| formula | symmetry | system | functional | remark | result | observed |
|---|---|---|---|---|---|---|
| CuSbAsTe | R-3m, No. 166 | - | r2SCAN+rVV10 | - | σ_abs/V for a small spherical nanoparticle in water at λ = 400–700 nm 11 μm²/μm³; σ_abs/V for a small spherical nanoparticle in water at λ = 700–1350 nm 9.6 μm²/μm³ | - |
| Co₂Pd₆Ni | Fmmm, No. 69 | (001) slab, 11.4 Å film | PBEsol | - | workfunction 5.01 eV | - |
| BaCu₄Ga₂ | I4/mcm, No. 140 | - | r²SCAN | - | worst-axis resistivity scaling figure of merit ρ0 × λ 17.0 ×10⁻¹⁶ Ω m² | - |
| Au4Be3 | I4/mmm | - | r²SCAN | - | crystallographic density Dx 14.35 g/cm3; energy above the lowest-energy combination of other phases 16 meV atom⁻¹; energy of cohesion 3.69 eV per atom; density of states at the Fermi energy 0.23 per eV per atom | - |
| BaLa₄Mg₅ | P4/mmm, No. 123 | - | r²SCAN | - | magnetic moment per atom 0.01 μ_B/atom | - |
| Co₃(C₄O₄)₂(OH)₂ | C2/m, No. 12 | - | r²SCAN | - | occupation n_3d per Co atom 7.2; band center ε_3d − E_VBM of occupied Co states -2.31 eV; occupation n_1s per H atom 0.3; band center ε_1s − E_VBM of occupied H states -8.21 eV; occupation n_2p per C atom 2.2; band center ε_2p − E_VBM of occupied C states -7.01 eV | - |
| CH₇N₇O₄ | Pc, No. 7 | at 4.5 GPa | r2SCAN+D3(BJ)-ATM | - | computed VBM–CBM gap 1.94 eV | - |
| Ag₃BiTe₄ | C2/m, No. 12 | (110) slab, half a plane of Ag termination above 2 Te | r2SCAN+rVV10 | - | surface formation energy 0.42 J/m² | - |
| IrAsCl₂ | P3m1, No. 156 | - | r2SCAN+rVV10 | - | energy above hull (E_hull) 45 meV atom⁻¹; energy of cohesion 3.99 eV per atom; crystallographic density Dx 6.44 g/cm3; formation energy with SOC -0.658 eV per atom | - |
| YScRhCu | F-43m | - | r²SCAN | - | formation enthalpy -0.57 eV per atom | - |
| Li₂SrOs₂O₇ | I4/mmm, No. 139 | - | r²SCAN | - | energy separation to the next valence band of the same spin 0.00 eV | - |
| YCu₆O₈ | Fm-3m, No. 225 | dilute Ca impurity | r²SCAN | it replaces Y; with a chemical potential of -8.09 eV for the replaced atom | heat of solution with respect to the pure elemental solute -4.83 eV | - |
| karrooite (MgTi₂O₅) | Cmcm, No. 63 | - | r2SCAN+U | - | shear elastic modulus 79.6 GPa; E 208 GPa | Young's modulus = 241 GPa (polycrystal) |
| glassy gallium silicon indium zinc oxide (Si/(Ga+Si+In+Zn) = 0.24, In/(Ga+Si+In+Zn) = 0.08, Zn/(Ga+Si+In+Zn) = 0.07) | - | - | r2SCAN+rVV10 | a learned potential made the glass | dens. 4.495 g/cm3; E 94.295 GPa; avg. CN of cations 4.469; average bond length 1.866 angstrom; energy of formation from the elements -2.210 eV per atom | - |
| B7N6As | R3m | - | LDA | doubtful: it includes the strain energy of another functional's geometry | formation enthalpy -1.14 eV per atom | - |
| monoclinic ZrO₂ | P2₁/c, No. 14 | gallium-for-zirconium substitution next to a chlorine-for-oxygen substitution | HSE06 | the host may rearrange around Cl_O–Ga_Zr(+4); shallow levels aren't counted | highest charge state in which the defect is stable 4 e | - |
| HfTiO₄ | P-1, No. 2 | at 600 K | r²SCAN | - | median MFP of heat-carrying phonons 8.9 nm; median vg (heat carriers) 2.9 km/s; thermal-conductivity-weighted median phonon lifetime 2.7 ps | - |
| HgBeS2 | Pna21 | at 600 K | r²SCAN | - | lattice thermal conductivity 0.98 W/m·K; isotope-pure lattice thermal conductivity (LTC) 0.98 W/m·K; κL at 100 nm grain size 0.82 W/m·K; lattice component of thermal diffusivity 0.48 mm²/s; volumetric specific heat at constant volume 2.05 MJ/(m³ K); anharmonic phonon linewidth as a percentage of phonon frequency (weighted by heat capacity) 6.2 | - |
| Ba₆IrP | P-31m, No. 162 | - | r2SCAN+rVV10 | - | nearest-neighbour Ba–Ir distance 3.03 angstrom; nearest-neighbour Ba–P distance 3.13 angstrom | - |
| K₂NaVS₄ | Pmn2₁, No. 31 | - | r2SCAN+rVV10 shifted to the HSE06 gap | - | computed E_onset − Eg 0.18 eV; direct absorption edge (α = 10 μm⁻¹) 2.75 eV; α_direct at λ = 589 nm 0.00 per μm; maximum theoretical PV efficiency for a 0.5-micrometer-thick absorber (direct absorption only) 10.4 % | - |
| Li₂AsHS₄ | Pmn2₁, No. 31 | - | r2SCAN shifted to the HSE06 gap | - | direct absorption edge (α = 1 μm⁻¹) 3.29 eV; computed E_onset − Eg 0.47 eV; direct absorption edge (α = 10 μm⁻¹) 3.74 eV; α_direct at λ = 589 nm 0.00 per μm; maximum theoretical PV efficiency for a 0.5-micrometer-thick absorber (direct absorption only) 2.1 % | - |
| Ca₂PO₃N | Pnma, No. 62 | N 1s core-level photoemission | HSE06 | - | core-level-to-VBM binding energy difference 393.97 eV | - |
| Tl2AgBiF6 | C2/m | - | r²SCAN | - | average QTAIM charge of Tl 0.88 e; average QTAIM charge of Ag 0.80 e; average QTAIM charge of Bi 2.20 e; average QTAIM charge of F -0.79 e | - |
| ScMg₂Rh₂ | Cmmm, No. 65 | - | r²SCAN | - | worst-axis resistivity scaling figure of merit ρ0 × λ 20.7 ×10⁻¹⁶ Ω m² | - |
| Y₃Pd₂Ga₇ | Cmmm, No. 65 | - | r²SCAN | - | reflectance at 450 nm 52 %; reflectance at 550 nm 62 %; reflectance at 633 nm 63 %; reflectance at 650 nm 64 % | - |
| HfPd₉Al₂ | P4/mmm, No. 123 | - | r²SCAN | - | nearest-neighbour Pd–Al distance 2.69 angstrom; Pd–Pd nearest-neighbor distance 2.73 angstrom; nearest-neighbour Hf–Pd distance 2.78 angstrom | - |
| Y₄GaSb | C2/c, No. 15 | - | r²SCAN | - | density of states at the Fermi level with spin-orbit coupling 0.65 per eV per atom | - |
| Sc₂Ti₃IrO₁₂ | P2/c, No. 13 | - | r2SCAN+U | - | site magnetic moment (max.) 1.02 μ_B; magnetisation μ0M 0.00 T; energy by which FM order is favored over the best competing order -110 meV per magnetic atom | - |
| Sr₃Zn₂In | Cmmm, No. 65 | - | r²SCAN | - | occupation n_3d per Zn atom 10; centroid of the occupied Zn 3d PDOS (EF = 0) -7.19 eV; occupation n_5s per In atom 1.7; centroid of the occupied In 5s PDOS (EF = 0) -5.11 eV; occupation n_5p per In atom 3.2; centroid of the occupied In 5p PDOS (EF = 0) -1.10 eV | - |
| C₄H₄F₃LiO₆S | P2₁/c, No. 14 | - | r2SCAN+rVV10 shifted to the HSE06 gap | - | direct absorption edge (α = 1 μm⁻¹) 8.17 eV; computed E_onset − Eg 0.11 eV; direct absorption edge (α = 10 μm⁻¹) 8.25 eV; α_direct at λ = 589 nm 0.00 per μm; maximum theoretical PV efficiency for a 0.5-micrometer-thick absorber (direct absorption only) 0.0 % | - |
| PbCuO₂ | Imma, No. 74 | - | HSE06 | - | computed VBM–CBM gap 2.06 eV | - |
| HoScGa | Pnma, No. 62 | - | r2SCAN, from the Fermi surface | - | average plasma frequency 2.09 eV | - |